Crystal	Space group	Case	Method	Remark	Result	experimental value
YAu2Si2	I4/mmm	-	r2SCAN	-	atomic volume 18 Å³/atom	-
Cl–Si–CH2–Si–NH2 dimer at ε = −1%	-	-	VASP (PBE, half hole)	-	core-level shift (CLS) of N 1s -0.77 eV	-
Li5NS	P6_3/mmc	-	HSE06	-	computed minimum vertical gap between the valence and conduction bands 3.93 eV	-
RhAl3 intermetallic	Pm-3m	-	PET-OMat-S (machine-learned potential)	-	lowest zone-centre optic mode frequency (negative when imaginary) 123.7 cm-1	-
barium copper arsenide BaCu2As2	P4/nmm	-	r2SCAN	-	integrated solar absorptance A_sol of an optically flat surface 51 %; plasmonic quality factor −ε1/ε2 at 555 nm 0.00; R(555 nm) 28 %; T_vis (daylight, 10 nm thick film) 54 %; polarised reflectance contrast ΔR at 555 nm 16 points; middle principal plasma frequency normalised by the highest 1	-
2H-SnS2	P-3m1	-3% biaxial strain in the (0001) plane	PBE+D3(BJ)	-	lattice parameter a 3.558 angstrom; lattice parameter c 5.930 angstrom; density 4.670 g/cm^3; avg. NN distance rNN 2.553 angstrom; shortest S–neighbor distance in the first coordination shell 2.553 angstrom; distance from sulfur to the furthest atom in its first coordination sphere 2.553 angstrom	unstrained SnS2 (P-3m1): density = 4.5 g/cm³ (288 to 298 K); unstrained SnS2 (trigonal, P-3m1): a = 3.64, c = 5.87 Å
KInCl3F	P-6c2	-	r2SCAN	-	highest Γ-point phonon frequency without LO–TO splitting 469 cm-1; frequency of the most intense Raman mode in the 120–400 cm⁻¹ range 296 cm-1; scattering efficiency S of the strongest band at Raman shifts from 120 to 400 cm⁻¹ 121.1 10⁻⁹ per cm and steradian; Raman efficiency summed over all non-longitudinal modes between 120 and 400 cm⁻¹ 172.8 10⁻⁹ per cm and steradian; area of the most intense Raman band in the 120–400 cm⁻¹ range as a percentage of the full-spectrum area 43 %	-
uranium iron germanide UFe2Ge2	I4/mmm	-	r2SCAN	-	ΔHf -0.3 eV per atom	-
hematite (Fe2O3)	-	-	r2SCAN	-	density 5.32 g/cm^3; cohesive energy 5.26 eV per atom	density = 5.2 g/cm³ (haematite), cohesive energy = 2404.3 kJ/mol (298 K)
galena (PbS)	Fm-3m	at 1.5 GPa	PBEsol	without LO-TO splitting	highest Γ-point phonon frequency 87 cm-1	PbS (Fm-3m) at ambient pressure: highest zone-centre phonon = 65 cm⁻¹ (at 300 K)
potassium lanthanum osmium oxide KLaOsO6	P312	-	r2SCAN	-	density 4.84 g/cm^3; signed distance to the hull of all other phases (positive above) 119 meV/atom; cohesive energy 5.22 eV per atom	-
hafnium nickel phosphide Hf2NiP	Amm2	-	PBEsol	-	density 11.77 g/cm^3; D(EF) 0.61 per eV per atom	-
defect chalcopyrite ZnGa2Te4	-	-	LDA	-	atomic volume 28 Å³/atom	-
LiCuI2	I-42d	-	PBEsol	-	density 4.68 g/cm^3	-
Ba2ClF3	Pn-3m	-	PBEsol	doubtful	direction-averaged hole mass mh (harmonic mean) 2.309 m₀	-
Li2Ti6O13	C2/m	-	r²SCAN+rVV10	-	density 3.27 g/cm^3; signed distance to the hull of all other phases (positive above) 45 meV/atom; cohesive energy 6.52 eV per atom	-
rhombohedral PrAlO3	-	-	r2SCAN	4f levels left out	computed band gap 4.5 eV	-
lithium zinc antimonide LiZnSb	P4/nmm	-	SevenNet-0 (machine-learned potential)	-	elastic stiffness c44 7.79 GPa; Poisson's ratio (Hill) 0.400; longitudinal wave velocity of the polycrystalline aggregate 2.947 km/s; S-wave velocity of the polycrystalline material 1.204 km/s; Debye characteristic temperature from elastic data 145.8 K	-
In2Ga3BAl2P8	Pm	-	PBEsol	-	ΔHf -0.3 eV per atom	-
yttrium thallium germanide Y2TlGe2	P4/mbm	-	r2SCAN	-	integrated solar absorptance A_sol of an optically flat surface 43 %; plasmonic quality factor −ε1/ε2 at 633 nm 0.03; R(633 nm) 55 %; visible light transmittance of a 10 nm thick film 22 %	-
γ-MoC	-	10 GPa	PBEsol	-	mean density of states in a window of roughly ±0.2 eV centred on EF 0.204 states/eV per atom; mean carrier speed at the Fermi energy 5.868 10⁵ m/s; isotropically averaged Drude plasma energy 4.402 eV; free-carrier plasma energy in the ab plane 4.559 eV; free-carrier plasma energy in the c direction 4.069 eV; orientation-averaged ρλ product 15.78 10⁻¹⁶ Ω m²	-
CdHgSSe	P3m1	-	PBE	-	atomic volume 28 Å³/atom	-
BaLi5 intermetallic	P6/mmm	-	LDA	-	ΔHf 0.0 eV per atom	-
thallium radium lanthanum fluoride TlRaLaF6	I4mm	-	r2SCAN	-	density 6.34 g/cm^3; signed distance to the hull of all other phases (positive above) 82 meV/atom; cohesive energy 5.11 eV per atom	-